Calculated properties

sperrylite (PtAs$_{2}$) by DFT (PBEsol) → minimum optical phonon frequency ω$_{min}$ at the Γ point (imaginary modes negative) 100.8 cm-1, orientation-averaged linear thermal expansion coefficient α$_{L}$(300 K) 6.655 10⁻⁶/K, overall Grueneisen parameter (T = 300 K) 1.456, heat capacity at constant pressure (300 K) 69.87 J/(mol K), entropy (298.15 K) 89.13 J/(mol K)
RbLuSe$_{2}$ [R-3m, no. 166] by DFT (PBEsol) → minimum optical phonon frequency ω$_{min}$ at the Γ point (imaginary modes negative) 68.23 cm-1, orientation-averaged linear thermal expansion coefficient α$_{L}$(300 K) 15.59 10⁻⁶/K, linear thermal expansion coefficient perpendicular to the c axis at 300 K 13.32 10⁻⁶/K, CTE ∥ c at 300 K 20.11 10⁻⁶/K, overall Grueneisen parameter (T = 300 K) 1.347, heat capacity at constant pressure (300 K) 99.00 J/(mol K)
RuIn$_{2}$ [Fddd, no. 70] by DFT (PBEsol) → minimum optical phonon frequency ω$_{min}$ at the Γ point (imaginary modes negative) 42.83 cm-1, orientation-averaged linear thermal expansion coefficient α$_{L}$(300 K) 12.39 10⁻⁶/K, overall Grueneisen parameter (T = 300 K) 2.194, heat capacity at constant pressure (300 K) 73.98 J/(mol K), entropy (298.15 K) 113.46 J/(mol K)
Y$_{3}$AlN [Pm-3m, no. 221] by DFT (PBEsol) → minimum optical phonon frequency ω$_{min}$ at the Γ point (imaginary modes negative) 140.8 cm-1, orientation-averaged linear thermal expansion coefficient α$_{L}$(300 K) 7.885 10⁻⁶/K, overall Grueneisen parameter (T = 300 K) 1.254, heat capacity at constant pressure (300 K) 114.80 J/(mol K), entropy (298.15 K) 147.35 J/(mol K)
InSb [P4$_{2}$/mnm, no. 136] by DFT (PBEsol) → minimum optical phonon frequency ω$_{min}$ at the Γ point (imaginary modes negative) 10.76 cm-1, orientation-averaged linear thermal expansion coefficient α$_{L}$(300 K) 4.604 10⁻⁶/K, overall Grueneisen parameter (T = 300 K) 0.486, heat capacity at constant pressure (300 K) 48.52 J/(mol K), entropy (298.15 K) 90.26 J/(mol K); vs observed: InSb (F-43m): Grüneisen parameter = 0.5 (298 K), heat capacity = 49.5 J/(mol K) (298.15 K, evaluated compilation), standard entropy = 86.2 J/(mol K) (298.15 K); InSb (sphalerite, F-43m): linear thermal expansion coefficient = 4.67 10⁻⁶/K (298 K)
BaAs [P-6m2, no. 187] by PET-OMAD-S (machine-learned potential) → minimum optical phonon frequency ω$_{min}$ at the Γ point (imaginary modes negative) 82.64 cm-1, orientation-averaged linear thermal expansion coefficient α$_{L}$(300 K) 14.74 10⁻⁶/K, linear thermal expansion coefficient perpendicular to the c axis at 300 K 13.61 10⁻⁶/K, CTE ∥ c at 300 K 17.02 10⁻⁶/K, overall Grueneisen parameter (T = 300 K) 1.157, heat capacity at constant pressure (300 K) 49.54 J/(mol K)
Be$_{5}$Sc [P6/mmm, no. 191] by r2SCAN meta-GGA → minimum optical phonon frequency ω$_{min}$ at the Γ point (imaginary modes negative) 267.3 cm-1, orientation-averaged linear thermal expansion coefficient α$_{L}$(300 K) 9.509 10⁻⁶/K, linear thermal expansion coefficient perpendicular to the c axis at 300 K 9.963 10⁻⁶/K, CTE ∥ c at 300 K 8.601 10⁻⁶/K, overall Grueneisen parameter (T = 300 K) 1.147, heat capacity at constant pressure (300 K) 104.82 J/(mol K)
Ca$_{2}$PCl [R-3m, no. 166] by PET-OMAD-S (machine-learned potential) → minimum optical phonon frequency ω$_{min}$ at the Γ point (imaginary modes negative) 93.88 cm-1, orientation-averaged linear thermal expansion coefficient α$_{L}$(300 K) 22.64 10⁻⁶/K, linear thermal expansion coefficient perpendicular to the c axis at 300 K 21.62 10⁻⁶/K, CTE ∥ c at 300 K 24.70 10⁻⁶/K, overall Grueneisen parameter (T = 300 K) 1.577, heat capacity at constant pressure (300 K) 96.44 J/(mol K)
HfTi2O [Cmmm] by PET-OMAD-S (machine-learned potential) → minimum optical phonon frequency ω$_{min}$ at the Γ point (imaginary modes negative) 146.7 cm-1, orientation-averaged linear thermal expansion coefficient α$_{L}$(300 K) 9.709 10⁻⁶/K, overall Grueneisen parameter (T = 300 K) 1.575, heat capacity at constant pressure (300 K) 87.12 J/(mol K), entropy (298.15 K) 99.84 J/(mol K)
FeB-type TiB by DFT (PBEsol) → minimum optical phonon frequency ω$_{min}$ at the Γ point (imaginary modes negative) 253.2 cm-1, orientation-averaged linear thermal expansion coefficient α$_{L}$(300 K) 5.644 10⁻⁶/K, overall Grueneisen parameter (T = 300 K) 1.296, heat capacity at constant pressure (300 K) 36.00 J/(mol K), entropy (298.15 K) 27.44 J/(mol K); vs observed: linear thermal expansion coefficient = 8.6 10⁻⁶/K, standard entropy = 30 J/(mol K) (298 K)
pyrite-type PtBi$_{2}$ [Pa-3, no. 205] by DFT (PBEsol) → minimum optical phonon frequency ω$_{min}$ at the Γ point (imaginary modes negative) 41.50 cm-1, orientation-averaged linear thermal expansion coefficient α$_{L}$(300 K) 10.40 10⁻⁶/K, overall Grueneisen parameter (T = 300 K) 1.848, heat capacity at constant pressure (300 K) 75.30 J/(mol K), entropy (298.15 K) 139.44 J/(mol K); vs observed: PtBi2 (α): linear thermal expansion coefficient = 11 10⁻⁶/K (293 K)
PbSi$_{5}$C$_{6}$ [Pmm2, no. 25] by PET-OMAD-S (machine-learned potential) → minimum optical phonon frequency ω$_{min}$ at the Γ point (imaginary modes negative) 107.0 cm-1, orientation-averaged linear thermal expansion coefficient α$_{L}$(300 K) 2.837 10⁻⁶/K, overall Grueneisen parameter (T = 300 K) 0.747, heat capacity at constant pressure (300 K) 180.4 J/(mol K), entropy (298.15 K) 142.8 J/(mol K)
BePbPAs [I2$_{1}$2$_{1}$2$_{1}$, no. 24] by DFT (PBEsol) → minimum optical phonon frequency ω$_{min}$ at the Γ point (imaginary modes negative) 60.55 cm-1, orientation-averaged linear thermal expansion coefficient α$_{L}$(300 K) 5.324 10⁻⁶/K, overall Grueneisen parameter (T = 300 K) 0.630, heat capacity at constant pressure (300 K) 86.40 J/(mol K), entropy (298.15 K) 119.20 J/(mol K)
TaCoCuAl [F-43m, no. 216] by r2SCAN meta-GGA → minimum optical phonon frequency ω$_{min}$ at the Γ point (imaginary modes negative) 149.3 cm-1, orientation-averaged linear thermal expansion coefficient α$_{L}$(300 K) 8.840 10⁻⁶/K, overall Grueneisen parameter (T = 300 K) 1.876, heat capacity at constant pressure (300 K) 93.40 J/(mol K), entropy (298.15 K) 123.92 J/(mol K)
MgSe [Pmmn, no. 59] by DFT (PBEsol) → minimum optical phonon frequency ω$_{min}$ at the Γ point (imaginary modes negative) 34.78 cm-1, orientation-averaged linear thermal expansion coefficient α$_{L}$(300 K) 1.689 10⁻⁶/K, overall Grueneisen parameter (T = 300 K) 0.114, heat capacity at constant pressure (300 K) 46.04 J/(mol K), entropy (298.15 K) 68.76 J/(mol K); vs observed: MgSe (rock salt, Fm-3m): heat capacity = 47.98 J/(mol K) (298 K), standard entropy = 62.76 J/(mol K) (298 K)
PbFCl-type LaSeF by r2SCAN meta-GGA → minimum optical phonon frequency ω$_{min}$ at the Γ point (imaginary modes negative) 82.98 cm-1, orientation-averaged linear thermal expansion coefficient α$_{L}$(300 K) 14.56 10⁻⁶/K, linear thermal expansion coefficient perpendicular to the c axis at 300 K 15.27 10⁻⁶/K, CTE ∥ c at 300 K 13.15 10⁻⁶/K, overall Grueneisen parameter (T = 300 K) 2.034, heat capacity at constant pressure (300 K) 72.45 J/(mol K)
SrMoO$_{4}$ [Cmcm, no. 63] by r2SCAN meta-GGA → minimum optical phonon frequency ω$_{min}$ at the Γ point (imaginary modes negative) 33.97 cm-1, orientation-averaged linear thermal expansion coefficient α$_{L}$(300 K) 12.58 10⁻⁶/K, overall Grueneisen parameter (T = 300 K) 0.960, heat capacity at constant pressure (300 K) 116.22 J/(mol K), entropy (298.15 K) 145.08 J/(mol K); vs observed: SrMoO4 (I41/a): linear thermal expansion coefficient = 11.5 10⁻⁶/K (powder, 298 to 1273 K, high-temperature X-ray diffraction), Grüneisen parameter = 0.995 (298 K, Hill average from single-crystal elastic constants, ultrasonic pulse), heat capacity = 117.1 J/(mol K) (298 K); SrMoO4 (tetragonal, I41/a): standard entropy = 128.9 J/(mol K) (298 K)
ordered GaP$_{0.25}$As$_{0.5}$Sb$_{0.25}$ [P-4m2, no. 115] by r2SCAN meta-GGA → minimum optical phonon frequency ω$_{min}$ at the Γ point (imaginary modes negative) 43.45 cm-1, orientation-averaged linear thermal expansion coefficient α$_{L}$(300 K) 6.277 10⁻⁶/K, overall Grueneisen parameter (T = 300 K) 0.806, heat capacity at constant pressure (300 K) 46.30 J/(mol K), entropy (298.15 K) 63.94 J/(mol K)
LiCdBi [F-43m, no. 216] by PET-OMAD-S (machine-learned potential) → minimum optical phonon frequency ω$_{min}$ at the Γ point (imaginary modes negative) 111.2 cm-1, orientation-averaged linear thermal expansion coefficient α$_{L}$(300 K) 13.80 10⁻⁶/K, overall Grueneisen parameter (T = 300 K) 1.006, heat capacity at constant pressure (300 K) 72.75 J/(mol K), entropy (298.15 K) 132.54 J/(mol K)
MgZn$_{2}$O$_{3}$ [P3m1, no. 156] by DFT (PBEsol) → minimum optical phonon frequency ω$_{min}$ at the Γ point (imaginary modes negative) 82.95 cm-1, orientation-averaged linear thermal expansion coefficient α$_{L}$(300 K) 3.978 10⁻⁶/K, overall Grueneisen parameter (T = 300 K) 0.598, heat capacity at constant pressure (300 K) 117.12 J/(mol K), entropy (298.15 K) 120.30 J/(mol K)
ordered GaP$_{0.8}$As$_{0.2}$ [I-4m2, no. 119] by PET-OMAD-S (machine-learned potential) → minimum optical phonon frequency ω$_{min}$ at the Γ point (imaginary modes negative) 65.88 cm-1, orientation-averaged linear thermal expansion coefficient α$_{L}$(300 K) 4.420 10⁻⁶/K, overall Grueneisen parameter (T = 300 K) 0.557, heat capacity at constant pressure (300 K) 44.58 J/(mol K), entropy (298.15 K) 58.22 J/(mol K)
Be3N2 [P63/mmc] by r2SCAN meta-GGA → minimum optical phonon frequency ω$_{min}$ at the Γ point (imaginary modes negative) 247.1 cm-1, orientation-averaged linear thermal expansion coefficient α$_{L}$(300 K) 4.786 10⁻⁶/K, linear thermal expansion coefficient perpendicular to the c axis at 300 K 7.531 10⁻⁶/K, CTE ∥ c at 300 K -0.702 10⁻⁶/K, overall Grueneisen parameter (T = 300 K) 0.981, heat capacity at constant pressure (300 K) 66.05 J/(mol K); vs observed: Be3N2 (Ia-3): linear thermal expansion coefficient = 2.5 10⁻⁶/K, heat capacity = 15.38 cal/(mol K)
InGaAlAs$_{3}$ [Cm, no. 8] by PET-OMAD-S (machine-learned potential) → minimum optical phonon frequency ω$_{min}$ at the Γ point (imaginary modes negative) 55.46 cm-1, orientation-averaged linear thermal expansion coefficient α$_{L}$(300 K) 4.523 10⁻⁶/K, overall Grueneisen parameter (T = 300 K) 0.525, heat capacity at constant pressure (300 K) 139.08 J/(mol K), entropy (298.15 K) 207.66 J/(mol K)
TiSi3O8 [Cmmm] by PET-OMAD-S (machine-learned potential) → minimum optical phonon frequency ω$_{min}$ at the Γ point (imaginary modes negative) 150.6 cm-1, orientation-averaged linear thermal expansion coefficient α$_{L}$(300 K) 4.871 10⁻⁶/K, overall Grueneisen parameter (T = 300 K) 1.247, heat capacity at constant pressure (300 K) 188.3 J/(mol K), entropy (298.15 K) 126.1 J/(mol K)